{"compound": "SrZnAsI", "space_group": "R-3m", "method": "r²SCAN+rVV10", "5p-projected electron count per I site in the occupied bands": 5.6, "barycentre of the filled part of the I 5p band referenced to the valence band edge E_v [eV]": -2.31}
{"compound": "SrAl4O7", "space_group": "C2/c", "system": "In substituting for Sr, 1 in 4", "method": "AM05", "net spin magnetization integrated over the cell [μ_B]": 1, "largest local spin magnetic moment μ_spin [μ_B]": 0.463}
{"compound": "Ba2Cu4USe6", "space_group": "P21/c", "method": "r2SCAN", "Cu–Se nearest-neighbor distance [Å]": 2.41, "U–Se nearest-neighbor distance [Å]": 2.85, "Ba–Se nearest-neighbor distance [Å]": 3.23}
{"compound": "CsB5O6(OH)4·2H2O", "space_group": "C2/c", "method": "r²SCAN+SOC", "bandgap (r2SCAN, SOC included) [eV]": 6.46}
{"compound": "MgZn2Fe3O8", "space_group": "R-3m", "method": "r²SCAN+U", "PDOS(E_F) of zinc 3d orbitals per eV per atom of Zn": 0.073, "PDOS(E_F) of iron 3d orbitals per eV per atom of Fe": 0.37, "PDOS(E_F) of oxygen 2p orbitals per eV per atom of O": 0.57}
{"compound": "SrPdPtGa2", "space_group": "P4/nmm", "method": "r2SCAN", "mean net atomic charge of Sr from Bader analysis [e]": 1.42, "mean net atomic charge of Pd from Bader analysis [e]": -1.05, "mean net atomic charge of Pt from Bader analysis [e]": -1.00, "mean net atomic charge of Ga from Bader analysis [e]": 0.31}
{"compound": "MgYRh4", "space_group": "F-43m", "method": "WC", "density of states within about 0.2 eV of the Fermi energy [states/eV per atom]": 0.822}
{"compound": "C16H26Cl4N2O8Pt", "space_group": "P-1", "method": "r²SCAN+rVV10", "compression modulus [GPa]": 18}
{"compound": "alpha-lanthanum disulfide", "space_group": "P21/c", "system": "at T = 300 K", "method": "r2SCAN", "κ_L,a [W/(m·K)]": 2.9, "b-direction phonon thermal conductivity k_ph [W/(m·K)]": 3.2, "κ_L along c [W/(m·K)]": 2.8}
{"compound": "wurtzite AlN", "space_group": "P63mc", "system": "Li on Al's site next to a vacancy of N", "method": "PBE0", "pair binding energy (Li_Al[0] + Vac_N[2+] → (Li_Al–Vac_N)[2+], positive = bound) [eV]": 2.74, "pair binding energy (Li_Al[0] + Vac_N[1+] → (Li_Al–Vac_N)[1+], positive = bound) [eV]": 3.35, "pair binding energy (Li_Al[1-] + Vac_N[1+] → (Li_Al–Vac_N)[0], positive = bound) [eV]": 2.51, "pair binding energy (Li_Al[2-] + Vac_N[1+] → (Li_Al–Vac_N)[1-], positive = bound) [eV]": 2.25, "pair binding energy (Li_Al[2-] + Vac_N[0] → (Li_Al–Vac_N)[2-], positive = bound) [eV]": 1.02}
{"compound": "CaPtCu", "space_group": "Imma", "method": "r2SCAN", "density of states at the Fermi energy including spin-orbit interaction [per eV per atom]": 0.26, "SOC-corrected cohesive energy [eV per atom]": 4.39}
{"compound": "Rb2PaSb2S6", "space_group": "C2/m", "method": "r²SCAN+rVV10", "calculated band gap E_g [eV]": 0.71}
{"compound": "Sr2Ru3O10", "space_group": "C2", "method": "r2SCAN", "volume [A^3/atom]": 13.3}
{"compound": "Mg3Cd2HgTe6", "space_group": "P3m1", "system": "Li substituting for Hg, 1 in 4", "method": "r2SCAN", "lattice parameter a [Å]": 4.588, "c-axis lattice parameter [Å]": 22.58, "average nearest-neighbor distance at the 4-coordinate dopant site [Å]": 2.752, "lattice volume change on a per-atom basis [%]": -0.752}
{"compound": "elpasolite-type K2NaGaF6", "method": "HSE06", "calculated band gap E_g [eV]": 8.71}
{"compound": "C18H8F2S2", "space_group": "P21/c", "method": "r²SCAN+rVV10", "E_hull [meV atom⁻¹]": 198, "cohesion energy [eV per atom]": 5.60, "calculated density [g/cc]": 1.71}
{"compound": "Zr4CoN2", "space_group": "Cmcm", "method": "r2SCAN", "largest spin magnetic moment in an atom-centered sphere [μ_B]": 0.94}
{"compound": "Fe2Pd8Pt", "space_group": "C2/m", "method": "r2SCAN", "Fe atomic magnetic moment μ(Fe) [μ_B]": 3.53, "Pt atomic magnetic moment μ(Pt) [μ_B]": 0.35}
{"compound": "Al2In2N2PAs", "space_group": "Pmm2", "system": "+2% biaxial strain in the (100) plane", "method": "r2SCAN", "density of states within about 0.2 eV of the Fermi energy [states/eV per atom]": 0.116, "strain energy [meV atom⁻¹]": 7.796, "average in-plane normal stress (+ tensile, − compressive) [GPa]": 3.542}
{"compound": "RhPdZn6", "space_group": "P4/mmm", "method": "r2SCAN", "hyperbolic bandwidth [eV]": 0.00, "average interband ε₂ between 800 and 2500 nm": 23}
{"compound": "η-AuSn4", "space_group": "Ccce", "system": "+1% biaxial strain in the (001) plane", "method": "PET-MAD-S 1.6 (machine-learned potential)", "volume [A^3/atom]": 25.8, "measured": "unstrained AuSn4 (Aea2): volume 24.84 Å³/atom (diffraction)"}
{"compound": "Ca3B2N4", "space_group": "C2/m", "method": "HSE06", "calculated direct gap E_g^dir [eV]": 4.39, "bandgap calculated with spin–orbit coupling (SOC) [eV]": 3.91}
{"compound": "AuSnAs (100) surface", "space_group": "C2", "system": "As termination above Sn", "method": "r²SCAN+rVV10", "outward relaxation of surface As atoms relative to the slab center [Å]": 0.16}
{"compound": "SrMgPtZn2", "space_group": "Imm2", "method": "r2SCAN", "enthalpy of formation [eV per atom]": -0.52}
{"compound": "Hf2NiCu3Al2", "space_group": "P3m1", "method": "r2SCAN", "compression modulus [GPa]": 152}
{"compound": "TlHoTe2", "space_group": "R-3m", "method": "r²SCAN+rVV10", "elastic tensor component C11 [GPa]": 66.6, "elastic tensor component C12 [GPa]": 17.6, "elastic tensor component C13 [GPa]": 25.8, "elastic tensor component C33 [GPa]": 60.2, "elastic tensor component C44 [GPa]": 30.3, "elastic tensor component C14 [GPa]": 13.1}
{"compound": "CsOsO4", "space_group": "I41/a", "method": "r²SCAN shifted to the HSE06 gap", "calculated absorption threshold measured from the band-gap energy [eV]": 0.14, "direct absorption onset at α = 10 μm⁻¹ [eV]": 2.00, "direct optical absorption coefficient α at λ = 589 nm [per μm]": 0.023, "theoretical maximum power conversion efficiency of a 0.5 μm thick solar cell from direct absorption [%]": 6.9}
{"compound": "Rb2AcPuO6", "space_group": "Fm-3m", "method": "r2SCAN", "electron effective mass m_n* (density of states) [m₀]": 25, "effective density of states in the conduction band at 300 K [per cm³]": 3.1e+21, "energy offset of the next same-spin conduction band [eV]": 0.00, "hole mass [m₀]": 1.5, "DOS effective mass m*_DOS (holes) [m₀]": 3.1, "valence-band effective DOS at 300 K [per cm³]": 1.4e+20}
{"compound": "AgCd2AlS4", "space_group": "I-42m", "system": "Al vacancy defect", "method": "HSE06", "remark": "further charges may be stable", "(3+/1+) defect level above the top of the valence band [eV]": 0.51, "(3+/1+) defect level below the bottom of the conduction band [eV]": 1.96, "(1+/1-) defect level above the top of the valence band [eV]": 1.09, "(1+/1-) defect level below the bottom of the conduction band [eV]": 1.38, "(1-/3-) defect level above the top of the valence band [eV]": 2.07, "(1-/3-) defect level below the bottom of the conduction band [eV]": 0.41}
{"compound": "RbKNpBr6", "space_group": "P-31c", "method": "r²SCAN+U", "net spin moment [μB per atom]": 0.33}
{"compound": "CaAgZn", "space_group": "Pnma", "method": "r2SCAN", "ρλ product along the least favorable axis [×10⁻¹⁶ Ω m²]": 17.1}
{"compound": "Bi2NiCoO6", "space_group": "P21/c", "system": "(10-1) surface, ending in 2 O over O", "method": "r2SCAN", "surface energy per unit area [J/m2]": 0.90}